First-principles data

- CsCr5Se8 in C2/m: r²SCAN energy above hull 0.0 meV/atom, cohesive energy 3.71 eV/atom, density 5.42 g/cm³
- K<sub>6</sub>PtF<sub>12</sub> in R-3: HSE calculated gap of one spin 5.16 eV
- RbY3S4 in P63/mmc: r²SCAN phonon-limited resistivity at 300 K along the best direction 59.34 μΩ cm
- Sb<sub>4</sub>Se<sub>5</sub>S in P2<sub>1</sub>/m: r²SCAN+rVV10 formation energy -0.28 eV/atom
- Ge<sub>0.36</sub>As<sub>0.08</sub>Sb<sub>0.16</sub>Te<sub>0.4</sub> glass: HSE (remark: a learned potential made the glass) calculated gap without tail states 1.241 eV
- ZrTiZn4 in F-43m: r²SCAN largest atomic moment 1.36 μB, magnetisation 0.31 T, size of the spin polarisation at Fermi level 21 %, lead of parallel spins over the best other order 48 meV per magnetic atom
- YTeF in P6<sub>3</sub>/mmc, +3.6% uniaxial strain along [11-20]: SevenNet-0 (machine-learned potential) energy relative to the unstrained cell 4.612 meV/atom, uniaxial stress, positive in tension 1.686 GPa
- CaTiSiO<sub>5</sub> in C2/c, lithium dopant on a calcium site (Li<sub>Ca</sub>): r²SCAN with HSE06 band edges emission width at 300 K (electron capture at charge 0) 0.86 eV
- MgH<sub>2</sub> in Fm-3m: GGA-PBEsol lowest optical phonon at the zone centre (negative if imaginary) 716.6 cm⁻¹
- orthorhombic HgO: HSE12 calculated band gap 2.99 eV [experiment: band gap 2.2 eV (at an unstated temperature)]
- Sc2Fe3Ir in P63/mmc: r²SCAN electrons per atom (filled shells, Sc 3d) 1.9, band centre from the Fermi level (filled shells, Sc 3d) -1.99 eV, electrons per atom (filled shells, Fe 3d) 6.7, band centre from the Fermi level (filled shells, Fe 3d) -2.61 eV, electrons per atom (filled shells, Ir 5d) 8.1, band centre from the Fermi level (filled shells, Ir 5d) -3.30 eV
- calcite-type GaBO<sub>3</sub>: BLYP formation energy -2.14 eV/atom
- Ca<sub>5</sub>InAl<sub>5</sub> in P-6m2: r²SCAN shear modulus 25.9 GPa, Young's modulus 65.0 GPa, Poisson ratio 0.25, density 2.67 g/cm³, hydrostatic bulk modulus 44.0 GPa, universal anisotropy index 0.54
- Mo<sub>2</sub>Ni<sub>2</sub>Ge<sub>3</sub>Si in Pm: r²SCAN volume 14.7 Å³/atom
- CoInNbS<sub>3</sub> in P2<sub>1</sub>/m: r²SCAN bulk over shear modulus 1.46, longitudinal sound speed 3.72 km/s, transverse sound speed 2.23 km/s, mean sound speed 2.46 km/s, Debye temperature 268 K, minimum lattice thermal conductivity 0.61 W/(m K)
- BaLaAgTe<sub>2</sub>Se in Cmcm: HSE06 + SOC undoped Seebeck coefficient (900 K) -83 μV/K
- C<sub>16</sub>H<sub>14</sub>N<sub>2</sub>O<sub>2</sub>S in P-1: r²SCAN+rVV10 calculated band gap 2.84 eV
- Sr<sub>2</sub>SiGeS<sub>6</sub> in Fm-3m: mBEEF calculated band gap 0.00 eV
- TaNbW<sub>2</sub>Mo<sub>8</sub> in P-1, +1.2% biaxial strain in the (100) plane: r²SCAN lattice constant a 5.244 Å, lattice constant b 6.426 Å, lattice constant c 7.014 Å, density 12.01 g/cm³, mean distance to the nearest neighbour 2.729 Å, shortest distance from Ta to its first shell of neighbours 2.754 Å
- Cs2HfSe3 in Cmcm: r²SCAN+rVV10 shifted to the HSE06 gap refractive index at 589 nm (along a) 2.23, refractive index at 589 nm (along b) 2.26, refractive index at 589 nm (along c) 2.68
- C<sub>20</sub>H<sub>38</sub>N<sub>2</sub>O<sub>8</sub> in P-1: HSE calculated least direct gap 6.34 eV, calculated band gap with spin-orbit coupling 6.31 eV
- Ca3InP in C2/m: r²SCAN+rVV10 permittivity at 633 nm (ε1) 6.9, permittivity at 633 nm (ε2) 13
- Mg2HfTiO6 in R3: HSE calculated least direct gap 5.57 eV
- Ca<sub>2</sub>La in Cmcm: r²SCAN resistivity times mean free path along worst axis 64.5 ×10⁻¹⁶ Ω m², spin polarisation of current 15 %
- RbGeAt<sub>3</sub> in P2<sub>1</sub>/m: r²SCAN+rVV10 quadrupole coupling size (Ge) 26.4 MHz, highest NQR line (Ge) 4.40 MHz
- TiCrRuGa in F-43m: r²SCAN + SOC spin magnetisation 0.62 T
- SrCa2BiN in P4/mmm: r²SCAN and r²SCAN+rVV10 electronic permittivity 9.88, ionic permittivity 16.9, refractive index 3.14, birefringence 0.184, reflectance below the gap 0.268, electronic polarisability 22.1 Å³ per formula unit
- SrNb(BO3)2 in P-1: r²SCAN shear modulus 40.1 GPa, Young's modulus 107 GPa, Poisson ratio 0.34, density 4.14 g/cm³, hydrostatic bulk modulus 103 GPa, universal anisotropy index 2.5
- SrBiAsO<sub>6</sub> in P312, +1.2% biaxial strain in the (0001) plane: HSE lowest optical phonon at the zone centre (negative if imaginary) 118.5 cm⁻¹
- NbPt<sub>6</sub>Al in P4/mmm: r²SCAN plasma frequency 1.99 eV, rms Fermi velocity 3.30 ×10⁵ m/s, resistivity times mean free path 45.0 ×10⁻¹⁶ Ω m², lowest plasma frequency 1.94 eV, highest plasma frequency 2.09 eV, resistivity times mean free path along best axis 39.6 ×10⁻¹⁶ Ω m²
- Sb6S2Te7 in C2/m: MACE-MPA-0+D3(BJ) (machine-learned potential) bulk modulus 35 GPa
- RbCeCoO<sub>4</sub> in P2<sub>1</sub>/m: HSE sizes of the largest moments within atomic spheres (Co) 2.77 μB, sizes of the largest moments within atomic spheres (O) 0.29 μB